Calculated properties

PtZrC (F-43m)
functional: DFT-HSE06
theoretical band gap E<sub>g</sub>: 0.00 eV

TaGaO<sub>4</sub> (P2<sub>1</sub>)
functional: DD-r²SCANH with spin-orbit coupling
theoretical band gap E<sub>g</sub>: 5.33 eV
measured: TaGaO4 (P2/c): band gap = 4.61 eV (powder, diffuse reflectance)

Zr3Ir (I-42m)
functional: DFT-r2SCAN
theoretical band gap E<sub>g</sub>: 0.00 eV
measured: band gap = 0 eV (a metal, no gap)

cubic InP (F-43m), (001) in-plane biaxial strain of +0.75%
functional: vdW-DF-C09
theoretical band gap E<sub>g</sub>: 0.42 eV
measured: unstrained InP (zincblende, F-43m): band gap = 1.29 eV (300 K)